Simulation summary

Crystal & Symmetry & System & Theory & Remark & Result & measured \\
\hline
Cs5NpSe6 & C2/m & - & r²SCAN+rVV10 & - & net moment 0.00 μB/atom & - \\
tetragonal MoSi$_{2}$(001)/thortveitite-type In$_{2}$Si$_{2}$O$_{7}$(110), lattice match 2 & - & - & r²SCAN+rVV10 & - & shortest distance across 1.71 Å; interface dipole 0.316 eV & - \\
NiIn6 & P4/mmm & - & r2SCAN meta-GGA & elastically unstable & elastic constant (C11) 88.0 GPa; elastic constant (C12) 41.0 GPa; elastic constant (C13) 36.2 GPa; elastic constant (C33) 71.7 GPa; elastic constant (C44) -9.8 GPa; elastic constant (C66) 23.7 GPa & - \\
LaAu & Cmcm & - & r2SCAN meta-GGA & - & permittivity at 633 nm (ε1) -9.6; permittivity at 633 nm (ε2) 13 & - \\
CaAgHgCl$_{5}$ & C2/c & - & r²SCAN+rVV10 & - & volume 29.2 Å³/atom & - \\
Fe$_{2}$SeS & P4mm & T = 600 K & r²SCAN+rVV10 & - & median speed (heat carriers along the best direction) 1.9 km/s; median lifetime (heat carriers along the best direction) 5.8 ps & - \\
Ni$_{2}$PtZn & I4/mmm & - & r2SCAN meta-GGA & - & mean Bader charge (Ni) 0.14 e; mean Bader charge (Pt) -0.77 e; mean Bader charge (Zn) 0.50 e & - \\
Zr$_{2}$Ni$_{4}$AlSb & P$\bar{3}$m1 & - & r2SCAN meta-GGA & - & interband ε2 (0.5 eV) 29; interband ε2 (0.75 eV) 23; interband ε2 (1 eV) 26; interband ε2 (1.25 eV) 18; interband ε2 (1.5 eV) 12; interband ε2 (2 eV) 17 & - \\
MnSnVSe$_{3}$ & Cmcm & - & r2SCAN meta-GGA & - & net moment 0.00 μB/atom & - \\
NaTa2Te4 & C2/m & - & r²SCAN+rVV10 & - & energy of formation -0.58 eV/atom & - \\
Mn$_{3}$Co$_{2}$Si (111) surface & Fd$\bar{3}$m & - & r2SCAN meta-GGA & - & work function 3.86 eV & - \\
ZrAuAl & P6$_{3}$/mmc & ε_[11$\bar{2}$0] = -1.5%, uniaxial & BEEF-vdW & - & calculated band gap 0.00 eV & - \\
AgIn$_{4}$Ga$_{2}$ & Cc & - & r2SCAN meta-GGA & - & states at the Fermi level per eV per atom of its element (Ag 4d) 0.047; states at the Fermi level per eV per atom of its element (In 5s) 0.099; states at the Fermi level per eV per atom of its element (In 5p) 0.31; states at the Fermi level per eV per atom of its element (Ga 4s) 0.062; states at the Fermi level per eV per atom of its element (Ga 4p) 0.29 & - \\
Cu$_{2}$Al$_{2}$Te$_{3}$Se & C2 & Cr-for-Cu substitution (CrCu), at the chemical potential limit most favorable to the defect & r²SCAN+rVV10 with HSE06 band edges & - & formation energy with Fermi level in mid gap 1.38 eV & - \\
Cs$_{2}$SeI$_{4}$ & I4/mmm & ε$_{biax}$ = +1.2% in the (001) plane & r²SCAN+D3(BJ) & - & volume 51.3 Å³/atom & - \\
Mg$_{3}$PtAg$_{2}$ & P4/mmm & - & r2SCAN meta-GGA & - & states at the Fermi level per eV per atom of its element (Pt 5d) 0.28; states at the Fermi level per eV per atom of its element (Ag 4d) 0.027 & - \\
Pb$_{2}$PdBr$_{6}$ & P2$_{1}$/c & - & r²SCAN+rVV10 shifted to the HSE06 gap & - & calculated onset above band gap 0.13 eV; onset of direct absorption at 10 per μm 2.56 eV; direct absorption at 589 nm 0.00 per μm; efficiency of an ideal solar cell 0.5 μm thick by direct absorption 11.4 % & - \\
Ba2PtSbN & P4/mmm & - & r²SCAN+rVV10 & - & calculated band gap 0.00 eV & - \\
GaAlB$_{2}$N$_{4}$ & Amm2 & - & DFT (PBEsol) & without LO-TO splitting & top optical phonon 940 cm-1 & - \\
SrSc4Au5 & P4/mmm & - & r2SCAN meta-GGA & - & absorption of a small sphere in water (400 to 700 nm) 27 μm²/μm³; absorption of a small sphere in water (700 to 1350 nm) 8.8 μm²/μm³ & - \\
CoPd$_{7}$ & Fm$\bar{3}$m & - & PET-OMat-S (machine-learned potential) & - & lowest optical phonon at the zone centre (negative if imaginary) 65.76 cm⁻¹ & - \\
Y$_{3}$Sc & Pmmn & - & r2SCAN meta-GGA & - & net moment 0.69 μB/atom & - \\
MgCN$_{2}$ (magnesium carbodiimide) & R$\bar{3}$m & ε_[11$\bar{2}$0] = -3%, uniaxial & r2SCAN meta-GGA & - & lattice constant c 14.17 Å; density 2.520 g/cm³; mean distance to the nearest neighbour 1.459 Å; shortest distance from N to its first shell of neighbours 1.225 Å; longest distance from N to its first shell of neighbours 1.225 Å; mean transverse strain 0.561 % & unstrained MgCN2 (R-3m): a = 3.273, c = 14.128 Å (powder X-ray diffraction) \\
AgSbCl$_{4}$ & C2/c & - & r²SCAN+rVV10 & - & mean electron mass 1.30 m_e & - \\